Calculated properties

Crystal & Symmetry & System & observed & Functional & Remark & Result \\
\hline
ZrSSe & P3m1 & sheet, 3 layers & - & vdW-DF-C09 & - & cleavage energy 0.46 J/m2 \\
monoclinic Cs2 O6 Sb1 V1 & #11 & temperature: 300 & - & Boltzmann equation in r²SCAN & - & mean lattice thermal conductivity in r2SCAN at 300 K 1.11 W/(m K) \\
monoclinic ZrO$_{2}$ & #14 & neutral Zr vacancy (V$_{\mathrm{Zr}}$), 24-atom cell, Zr-rich & - & DFT-PBEsol & - & defect formation energy 16.70 eV \\
LaPdBi & F-43m & - & - & DFT-PBE & - & volume 28.1 Å³/atom \\
tetragonal Al2 As1 In1 Sb2 & #119 & - & - & DFT (LDA) & - & computed smallest direct gap 0.375 eV \\
cubic Au1 Na1 & #221 & - & - & DFT-r2SCAN & - & width of the clear window above the lowest plasmon 0.27 eV; width of the hyperbolic range of photon energy 0.00 eV; chroma C* 7; lightness L* 82; redness a* 0.00; yellowness b* -7 \\
fluorite-type LuH$_{2}$ & #225 & at 4 GPa & LuH2 (Fm-3m) at ambient pressure: volume 10.62 Å³/atom (diffraction) & DFT (LDA) & - & volume 9.6 Å³/atom \\
cubic antiperovskite Ca$_{3}$NSb & - & - & - & DFT-PBEsol & - & computed smallest direct gap 0.333 eV \\
tetragonal Cd1 Mg1 P4 Sn2 & #82 & - & - & G0W0 with spin-orbit coupling & - & computed band gap 1.72 eV \\
KNa2BN2 & I4/mmm & - & - & DFT-r2SCAN & - & electronic permittivity 3.01; lowest optical vibration at Γ 90 cm⁻¹; highest vibration at Γ, with the longitudinal shift 1766 cm⁻¹; mean frequency of the polar vibrations 120 cm⁻¹ \\
rhombohedral Pb1 Se1 Te1 Zn1 & #160 & - & - & DFT-PBEsol & - & lowest optical phonon at the zone centre (negative if imaginary) 22.96 cm⁻¹ \\
RbBr3 & P2/m & - & - & r²SCAN+rVV10 & - & volume 40.2 Å³/atom \\
GeSiO4 & P321 & - & - & DFT-r2SCAN & - & volume 16.6 Å³/atom \\
trigonal Al2 Cu1 Ni3 & #164 & - & - & DFT-r2SCAN & - & energy of formation -0.47 eV/atom \\
KO$_{3}$Cl phase II & #160 & - & - & DFT-PBEsol & - & bulk modulus 17 GPa \\
CuPt2S4 & P2/m & - & - & DFT-HSE06 & - & computed band gap 0.90 eV \\
tetragonal O12 Si5 Ti1 & #82 & - & - & DFT-r2SCAN & - & density 1.77 g/cm³; energy above competing phases 49 meV/atom; cohesive energy 6.47 eV/atom \\
rhombohedral Ca1 Ge1 O3 & #167 & - & - & DFT-PBEsol & - & lowest optical phonon at the zone centre (negative if imaginary) 51.92 cm⁻¹; mean lattice thermal conductivity at 300 K 2.244 W/(m K); lattice thermal conductivity across the c axis at 300 K 2.250 W/(m K); lattice thermal conductivity along the c axis at 300 K 2.231 W/(m K); mean lattice thermal conductivity at 300 K with a single isotope of each element 2.249 W/(m K) \\
simple cubic Sb & - & - & - & DFT-PBE & - & net moment 0.00 μB/atom \\
tetragonal Cr1 F6 Nb1 & #139 & - & - & r²SCAN+U & - & density 3.12 g/cm³; energy above competing phases 41 meV/atom \\
trigonal As1 Ga1 P1 Sc1 & #156 & - & - & DFT-PBEsol & - & elastic constant C33 83.20 GPa; elastic constant C44 7.17 GPa; Poisson's ratio (Hill average) 0.411; longitudinal speed of sound in a polycrystal 4.671 km/s; transverse speed of sound in a polycrystal 1.812 km/s; elastic Debye temperature 211.3 K \\
hexagonal Cl6 Lu1 Tb1 & #174 & - & - & DFT-HSE06 & 4f levels left out & computed least direct gap 5.26 eV \\
tetragonal B1 Ga1 Li2 Se4 & #82 & - & - & DFT-HSE06 & - & computed least direct gap 3.47 eV; density 4.12 g/cm³ \\
hexagonal Na1 Sb1 Zn1 & #187 & - & - & DFT-HSE06 & - & computed least direct gap 1.24 eV; density 4.16 g/cm³; energy above competing phases 53 meV/atom \\
galena (PbS) & - & - & bulk modulus 58.6 GPa (295 K, Voigt-Reuss-Hill average of measured elastic constants) & DFT-PBEsol & - & bulk modulus 60 GPa \\
orthorhombic Cd1 F6 Pb2 & #71 & - & - & DFT-r2SCAN & without LO-TO splitting & top optical phonon 355 cm-1 \\
orthorhombic Ac2 Ca1 Te3 & #71 & - & - & r²SCAN+rVV10 & - & least plasma energy over polarisations 3.07 eV; share of sunlight that a flat surface absorbs 57 %; plasmonic quality −ε1/ε2 at 633 nm 0.00; reflectance at 633 nm 8 %; transmittance of daylight through a film 200 nm thick 13 %; contrast of the reflectance between polarisations at 633 nm 8 points \\
triclinic Ca3 O8 Ta2 & #1 & - & - & DFT-r2SCAN & - & density 6.09 g/cm³; energy above competing phases 25 meV/atom; cohesive energy 6.76 eV/atom \\
cubic Ag1 Cd1 & #221 & - & volume 18.46 Å³/atom (diffraction) & RPBE & - & volume 20.4 Å³/atom \\
rhombohedral Ir1 Mg1 O3 & #148 & - & - & DFT-HSE06 & - & computed least direct gap 0.77 eV \\
TiPdGe & F-43m & - & - & DFT-PBEsol & - & bulk modulus 150 GPa \\
tetragonal H2 Rh1 Sc1 & #123 & - & - & PBEsol with the coupling to phonons & - & Sommerfeld coefficient γ 6.06 mJ/(mol K²) \\